formula & space group & case & method & remark & result & measured \\
\hline
Ga$_{2}$Al$_{3}$PAs$_{4}$ & R3m & - & PBEsol & - & harmonic average of the effective mass of holes over crystal directions 0.183 mₑ & - \\
ZnAl$_{2}$S$_{2}$TeSe & P1 & - & r2SCAN & - & harmonic average of the effective mass of holes over crystal directions 1.001 mₑ; 50th-percentile optical transition energy 6.157 eV & - \\
Li$_{2}$GeN$_{2}$ & I4/mmm & - & r2SCAN & - & harmonic average of the effective mass of holes over crystal directions 1.117 mₑ & - \\
KInAs & C2/m & - & r2SCAN & - & harmonic average of the effective mass of holes over crystal directions 0.732 mₑ & - \\
AgBSeS & Cc & - & PBEsol & - & harmonic average of the effective mass of holes over crystal directions 0.650 mₑ; Voigt–Reuss–Hill shear modulus 15.23 GPa; E$_{VRH}$ 38.68 GPa; highest Gamma-point phonon wavenumber of the calculated cell 779.6 cm⁻¹; energy of mixing ΔE$_{mix}$ (reference states: AgBS$_{2}$ and AgBSe$_{2}$, both in space group C2/c) 0.434 meV per atom; Poisson's ratio from the Hill-averaged bulk and shear moduli 0.270 & - \\
Na6In2As3P & Cm & - & AM05 & - & harmonic average of the effective mass of holes over crystal directions 0.218 mₑ & - \\
Na2ScGaS4 & I-4 & - & MS-PBEl & doubtful & harmonic average of the effective mass of holes over crystal directions 3.613 mₑ & - \\
GaAl$_{4}$P$_{2}$As$_{3}$ & Imm2 & - & r²SCAN+rVV10 & - & harmonic average of the effective mass of holes over crystal directions 0.301 mₑ & - \\
Ca$_{2}$Bi$_{2}$SbPO$_{8}$ & Cm & - & PBEsol & doubtful & harmonic average of the effective mass of holes over crystal directions 3.055 mₑ & - \\
FrCsMnF$_{5}$ & Pmmm & on the lattice of FrRbMnF5 & r2SCAN & doubtful & harmonic average of the effective mass of holes over crystal directions 2.659 mₑ & - \\
PbBi$_{2}$S$_{4}$ & R$\bar{3}$m & - & LDA & - & harmonic average of the effective mass of holes over crystal directions 0.256 mₑ & - \\
C$_{3}$H$_{5}$N$_{9}$ & P$\bar{1}$ & - & GAM & - & harmonic average of the effective mass of holes over crystal directions 5.698 mₑ & - \\
CdI2-type tin diselenide & - & +0.75% biaxial strain in the (10-10) plane & r²SCAN+D3(BJ) & - & harmonic average of the effective mass of holes over crystal directions 1.065 mₑ; E(ε) − E(0) 0.587 meV per atom; average in-plane stress (σ$_{xx}$ + σ$_{yy}$)/2 (tensile > 0) 0.534 GPa & - \\
BTeF & P3m1 & - & r²SCAN+rVV10 & doubtful & harmonic average of the effective mass of holes over crystal directions 0.261 mₑ & - \\
α-lithium nitride & - & -1.2% biaxial strain in the (0001) plane & TASK & - & harmonic average of the effective mass of holes over crystal directions 1.631 mₑ & - \\
Sr$_{2}$ZrSnO$_{6}$ & Fm$\bar{3}$m & - & HISS & doubtful & harmonic average of the effective mass of holes over crystal directions 1.164 mₑ & - \\
chalcopyrite CuGaTe2 & I-42d & +3% uniaxial strain along [100] & LDA & - & harmonic average of the effective mass of holes over crystal directions 0.087 mₑ; E(ε) − E(0) 3.770 meV per atom; uniaxial tensile stress (negative in compression) 1.599 GPa & CuGaTe2 (I-42d): hole mass 0.65 m_e (powder, doped, 300 K, density-of-states mass from measured Seebeck and Hall data) \\
Na$_{2}$Mg$_{2}$SbAs & P4mm & 1 + 1 superlattice & PBEsol & - & harmonic average of the effective mass of holes over crystal directions 0.432 mₑ; Voigt–Reuss–Hill shear modulus 18.33 GPa; E$_{VRH}$ 46.11 GPa; highest Gamma-point phonon wavenumber of the calculated cell 292.2 cm⁻¹; Poisson's ratio from the Hill-averaged bulk and shear moduli 0.257; longitudinal sound velocity v$_{l}$ (polycrystalline) 4.162 km/s & - \\
Cu2GaAlS4 & I-4 & - & PBEsol & - & harmonic average of the effective mass of holes over crystal directions 0.501 mₑ & - \\
CsCdSb & P6$_{3}$/mmc & - & PBEsol+D3(BJ) & doubtful: the gap is so narrow that the bands may be inverted & harmonic average of the effective mass of holes over crystal directions 0.050 mₑ & - \\
MgZn$_{2}$Al$_{2}$O$_{6}$ & R3m & - & PBEsol & - & harmonic average of the effective mass of holes over crystal directions 1.116 mₑ; Voigt–Reuss–Hill shear modulus 55.37 GPa; E$_{VRH}$ 149.9 GPa; elastic tensor component C$_{11}$ 246.1 GPa; elastic tensor component C$_{12}$ 152.4 GPa & - \\
ZnSnCl$_{6}$ & R$\bar{3}$ & - & PBEsol & - & harmonic average of the effective mass of holes over crystal directions 0.939 mₑ; Voigt–Reuss–Hill shear modulus 18.10 GPa; E$_{VRH}$ 44.97 GPa; elastic tensor component C$_{11}$ 45.47 GPa; elastic tensor component C$_{12}$ 11.36 GPa & - \\
Cd3ZnS3Te & Pm & - & PBEsol & - & harmonic average of the effective mass of holes over crystal directions 0.258 mₑ; Voigt–Reuss–Hill shear modulus 18.58 GPa; E$_{VRH}$ 50.37 GPa; Poisson's ratio from the Hill-averaged bulk and shear moduli 0.356; longitudinal sound velocity v$_{l}$ (polycrystalline) 4.024 km/s & - \\
La$_{3}$Au$_{3}$Bi$_{2}$AsH$_{3}$ & R3 & - & TASK & - & harmonic average of the effective mass of holes over crystal directions 0.190 mₑ & - \\